Computed values

Calculations on the (100) face of Co3In2O8 (cobalt indium oxide) (#12) (In-terminated, with 4 O beneath) with r2SCAN meta-GGA yield a moment within spheres of topmost atoms (Co) of 0.26 μB. Calculations on CsTmCdTe3 (cesium thulium cadmium telluride) (#63) with r²SCAN+rVV10 and r²SCAN yield a mean longitudinal polar phonon of 16 meV. With r²SCAN with spin–orbit coupling, we obtain for SrCa2CrF8 (strontium calcium chromium fluoride) (#47) an orbital moments (spins along a, Cr) of -0.044 μB. Calculations on alpha-GeSe with r²SCAN+rVV10 yield a calculated band gap of 1.03 eV. When it is measured, the band gap is 1.0 eV (single crystal, optical absorption). With r²SCAN+D3(BJ)-ATM, we obtain for a Ge-for-P substitution (Ge_P) (3-fold site) in Ca3Cu2Zn2P4 (calcium copper zinc phosphide) (#164) (1 in 12) (remark: doubtful) a net spin moment of the cell of 0.241 μB and a largest spin moment on one atom of 0.024 μB. Calculations on RbBeGaBr4 (rubidium beryllium gallium bromide) (#11) with r²SCAN+rVV10 yield a mean Bader basin volume (Rb) of 28.6 Å³, a mean Bader basin volume (Be) of 2.1 Å³, a mean Bader basin volume (Ga) of 23.9 Å³ and a mean Bader basin volume (Br) of 37.5 Å³. With r2SCAN meta-GGA, we obtain for La2Rh3CuGa4 intermetallic (#115) a field gradient Vzz (La) of 3.32 ×10²¹ V/m², a field gradient's asymmetry (La) of 0.42, a quadrupole coupling size (La) of 16.5 MHz, a highest NQR line (La) of 3.47 MHz, a field gradient Vzz (Cu) of 3.62 ×10²¹ V/m² and a field gradient's asymmetry (Cu) of 0.00. Calculations on Rb4PbNp3O12 (rubidium lead neptunium oxide) (#229) with r²SCAN shifted to the HSE06 gap yield a refractive index at long wavelengths of 2.13, an electronic permittivity of 4.55, a refractive index at 589 nm of 2.22, a Abbe number of 17, an onset of direct absorption at 1 per μm of 3.84 eV and a calculated onset above band gap of 0.74 eV. Calculations on LaZn2GaAl intermetallic (#44) (+1% biaxial strain in the (001) plane) with r2SCAN meta-GGA yield a volume of 19.8 Å³ per atom. Calculations on TiAuAl intermetallic (#216) (temperature: 300, bands: hse06, carriers: holes, doping: 19) with strained cells' stresses (r²SCAN) yield a longitudinal modulus, as AMSET was given it of 213 GPa. With a dielectric-dependent hybrid with spin–orbit coupling, we obtain for Sr0.5Pb0.5Sn0.5Ti0.5O3/BiScO3 on PbTiO3(001) a hole barrier from the first layer into the second of -0.211 eV, a calculated first layer's gap of 3.807 eV and a calculated second layer's gap of 3.612 eV. Calculations on Rb2LaPuTe4 (rubidium lanthanum plutonium telluride) (#10) with r²SCAN+rVV10 yield a volume of 39.5 Å³ per atom. Calculations on As2BiY3 (#164) (+0.8% biaxial strain in the (0001) plane) with r2SCAN meta-GGA yield a lowest optical phonon at the zone centre (negative if imaginary) of 82.28 cm⁻¹. With r2SCAN meta-GGA, we obtain for Ba4SrO5 (I4/m) a mean electron effective mass of 0.53 electron masses. Calculations on Li4Tl3Sn (I4/mmm) with r2SCAN meta-GGA yield a mean Bader basin volume (Li) of 3.9 Å³, a mean Bader basin volume (Tl) of 36.5 Å³ and a mean Bader basin volume (Sn) of 40.1 Å³. Calculations on Rb3Ho3PaS8 (rubidium holmium protactinium sulfide) (#166) with r²SCAN+rVV10 (remark: 4f levels left out) yield an energy above hull of 11 meV/atom, a density of 4.80 g/cm³, a net moment without 4f moments of 0.00 μB per formula unit and a formation energy with spin-orbit coupling of -2.111 eV/atom.